DFT results

Task: estimate the HSE06 result for Ag$_{2}$CdSiS$_{2}$Se$_{2}$ (space group C2) ((001) in-plane biaxial strain of +0.8%).
Answer: length of lattice vector a 13.23 Å, unit cell dimension b 5.728 Å, c-axis lattice parameter 5.644 Å, ρ$_{calc}$ 4.960 g/cc, mean nearest-neighbour distance 2.338 Å and shortest Cd nearest-neighbour distance 2.593 Å

Q: What does HSE06 give for Ba2HFBr2 (space group P-4m2, #115)?
A: The length of lattice vector a is 4.535 Å, the c-axis lattice parameter is 7.453 Å, the ρ$_{calc}$ is 4.922 g/cc and the mean nearest-neighbour distance is 2.921 Å.

Q: What does r2SCAN give for MoPt (space group Pmma) (+0.5% uniaxial strain along [001])?
A: The length of lattice vector a is 4.470 Å, the unit cell dimension b is 2.725 Å, the c-axis lattice parameter is 4.979 Å, the ρ$_{calc}$ is 15.93 g/cc, the mean nearest-neighbour distance is 2.725 Å and the shortest Mo nearest-neighbour distance is 2.725 Å.
Experiment gives MoPt (Pmma) a = 4.475, b = 2.729, c = 4.914 Å (on the paper's own axes). Experiment gives unstrained MoPt (phase not stated) a density of 15.7 g/cm³ (approximate).

Task: estimate the r2SCAN result for palladium substituting for rhodium in L12 NbRh$_{3}$ (x_Pd = 8.33%).
Answer: length of lattice vector a 3.875 Å, average bond length at the dopant site (12 nearest neighbors) 2.754 Å and change in cell volume per atom 0.459 %

Task: estimate the HSE06 result for InSnI3 (space group C2/m).
Answer: length of lattice vector a 15.50 Å, unit cell dimension b 4.622 Å, c-axis lattice parameter 12.74 Å, ρ$_{calc}$ 4.664 g/cc, mean nearest-neighbour distance 3.157 Å and conventional unit cell angle β 106.6 degrees

Task: estimate the HSE06 result for double perovskite Sr$_{2}$AlTaO$_{6}$ (space group Fm$\bar{3}$m) (P = 4 GPa).
Answer: length of lattice vector a 7.732 Å, ρ$_{calc}$ 6.885 g/cc, mean nearest-neighbour distance 2.072 Å, shortest Al nearest-neighbour distance 1.898 Å, first-shell Al bond distance (max.) 1.898 Å and volumetric strain -2.014 %
In the lab, Sr2AlTaO6 (Fm-3m) at ambient pressure shows a = 7.795 Å (polycrystal).

Task: estimate the PBEsol result for Pt$_{2}$CuGa (space group Cmmm).
Answer: length of lattice vector a 5.587 Å, unit cell dimension b 6.995 Å, c-axis lattice parameter 2.826 Å, ρ$_{calc}$ 15.74 g/cc and mean nearest-neighbour distance 2.647 Å

Task: estimate the PBEsol result for VAu4 (space group C2/m) (-2.4% biaxial strain in the (001) plane).
Answer: length of lattice vector a 8.851 Å, unit cell dimension b 3.879 Å, c-axis lattice parameter 6.458 Å, ρ$_{calc}$ 17.27 g/cc, mean nearest-neighbour distance 2.762 Å and shortest V nearest-neighbour distance 2.761 Å

Task: estimate the HSE06 result for Mg2Cd2HgTe5 (space group R3m) (at 4.5 GPa).
Answer: length of lattice vector a 4.481 Å, c-axis lattice parameter 54.46 Å, ρ$_{calc}$ 5.848 g/cc, mean nearest-neighbour distance 2.728 Å, shortest Hg nearest-neighbour distance 2.754 Å and first-shell Hg bond distance (max.) 2.756 Å

Q: What does PBEsol give for hexagonal ZnS?
A: The length of lattice vector a is 3.781 Å, the c-axis lattice parameter is 6.206 Å, the ρ$_{calc}$ is 4.212 g/cc, the mean nearest-neighbour distance is 2.318 Å, the shortest Zn nearest-neighbour distance is 2.318 Å and the first-shell Zn bond distance (max.) is 2.322 Å.
Measurements on it find a = 3.82, c = 6.238 Å (wurtzite) and a density of 4.09 g/cm³ (wurtzite 2H, X-ray density).

Task: estimate the r²SCAN+D3(BJ) result for Ga$_{2}$SeS (space group R$\bar{3}$m).
Answer: length of lattice vector a 3.677 Å and c-axis lattice parameter 47.29 Å

Task: estimate the HSE06 result for Cs$_{3}$AgF$_{4}$ (space group Immm).
Answer: length of lattice vector a 4.118 Å, unit cell dimension b 6.989 Å, c-axis lattice parameter 14.00 Å, ρ$_{calc}$ 4.802 g/cc, mean nearest-neighbour distance 2.607 Å and separation of the closest pair of atoms 2.347 Å

Q: What does r²SCAN+D3(BJ) give for BiInSb2S6 (space group Cm) (at 8 GPa)?
A: The length of lattice vector a is 17.14 Å, the unit cell dimension b is 3.780 Å, the c-axis lattice parameter is 6.606 Å, the ρ$_{calc}$ is 5.940 g/cc, the mean nearest-neighbour distance is 2.583 Å and the shortest S nearest-neighbour distance is 2.497 Å.

Q: What does r2SCAN give for Ir$_{5}$Al$_{6}$ (space group Immm)?
A: The length of lattice vector a is 4.232 Å, the unit cell dimension b is 5.846 Å, the c-axis lattice parameter is 12.69 Å, the ρ$_{calc}$ is 11.88 g/cc, the mean nearest-neighbour distance is 2.554 Å and the separation of the closest pair of atoms is 2.542 Å.

Task: estimate the r²SCAN-L result for L21 Pd$_{2}$ZrAl.
Answer: length of lattice vector a 6.445 Å
In experiments on it, a = 6.394 Å (polycrystal, powder X-ray diffraction).

Q: What does r2SCAN give for lead substituting for gallium in TiNbGaAl (space group Pmmm) (substitution level 1/8)?
A: The length of lattice vector a is 3.924 Å, the unit cell dimension b is 4.048 Å, the c-axis lattice parameter is 4.104 Å, the average bond length at the dopant site (12 nearest neighbors) is 2.925 Å and the change in cell volume per atom is 1.849 %.

Q: What does LAK give for SrO2 (space group I4/mmm)?
A: The length of lattice vector a is 3.573 Å and the c-axis lattice parameter is 6.709 Å.
In the lab, SrO2 (I4/mmm) shows a = 3.567, c = 6.616 Å (tetragonal CaC2 type).

Task: estimate the HSE06+D3 result for Sn$_{3}$ZnO$_{4}$ (space group Amm2) ((001) in-plane biaxial strain of -1%).
Answer: length of lattice vector a 3.841 Å, unit cell dimension b 7.346 Å, c-axis lattice parameter 9.713 Å, ρ$_{calc}$ 5.883 g/cc, mean nearest-neighbour distance 2.084 Å and shortest Zn nearest-neighbour distance 1.982 Å

Q: What does r2SCAN give for aluminum substituting for zinc in SrCa$_{2}$ZnO$_{4}$ (space group Cmcm) (substitution level 1/4)?
A: The length of lattice vector a is 3.426 Å, the unit cell dimension b is 11.44 Å, the c-axis lattice parameter is 11.68 Å, the average bond length at the dopant site (4 nearest neighbors) is 1.766 Å and the change in cell volume per atom is 1.628 %.

Q: What does PBEsol give for a (100) film of AuAg4In (about 13 Å thick (on the ordered crystal's own axes))?
A: The length of lattice vector a is 4.185 Å, the unit cell dimension b is 5.751 Å, the mean nearest-neighbour distance is 2.823 Å and the thickness d from the bottommost to the topmost atom is 11.32 Å.

Task: estimate the r2SCAN result for CaAgTe2 (space group P4/mmm).
Answer: length of lattice vector a 4.352 Å, c-axis lattice parameter 6.136 Å, ρ$_{calc}$ 5.760 g/cc and mean nearest-neighbour distance 3.068 Å

Task: estimate the r2SCAN result for RuCo$_{2}$Al$_{3}$ (space group P4/mmm).
Answer: length of lattice vector a 2.887 Å, c-axis lattice parameter 8.638 Å, ρ$_{calc}$ 6.917 g/cc and mean nearest-neighbour distance 2.487 Å

Q: What does PBEsol give for gallium substituting for tin in UPt$_{2}$Sn (space group P6$_{3}$/mmc) (substitution level 1/8)?
A: The length of lattice vector a is 4.105 Å, the c-axis lattice parameter is 11.47 Å, the average bond length at the dopant site (6 nearest neighbors) is 2.670 Å and the change in cell volume per atom is -0.786 %.

Task: estimate the r2SCAN result for selenium substituting for oxygen in ZnO$_{2}$ (space group Pa$\bar{3}$) (substitution level 1/32).
Answer: length of lattice vector a 4.928 Å, avg. dopant–NN distance 1.810 Å and change in cell volume per atom 3.418 %